DFT results

compound  space group  functional  result  lab value
tetragonal Ta4Fe3Ru  P4/mmm  r2SCAN  formation energy per atom -0.1 eV per atom  -
orthorhombic rhodium monophosphide  Pnma  r2SCAN  volume per atom 14 Å³/atom  -
monoclinic Tl3CrSn2Se6  C2/m  r2SCAN+rVV10  formation energy per atom -0.5 eV per atom  -
monoclinic FeCr2O8(NO2)  C2/m  HSE06  highest Fe on-site moment magnitude within atom-centered spheres 4.04 Bohr magnetons  -
CaNb2O6  C2/m  MACE-MPA-0 (machine-learned potential)  volume per atom 14 Å³/atom  CaNb2O6 (Pbcn): volume = 12.41 Å³/atom (diffraction)
Pt2Bi3Sb  P21  HSE06  computed band gap including spin-orbit coupling 0.00 eV  -
orthorhombic ordered Sr0.5Ca0.5N6  F222  SevenNet-l3i5 (machine-learned potential)  GH 19.14 GPa; Young's modulus (Voigt–Reuss–Hill average) 50.41 GPa; highest Γ-point phonon frequency of the simulation cell 2212 cm⁻¹; SrN6–CaN6 mixing energy (Fddd endmembers as reference) 1.050 meV/atom; Hill-averaged Poisson ratio 0.317; longitudinal sound velocity vl (polycrystalline) 5.452 km/s  -
monoclinic Cs2Pb2UTe6  C2/m  HSE06  computed band-gap energy 1.4 eV  -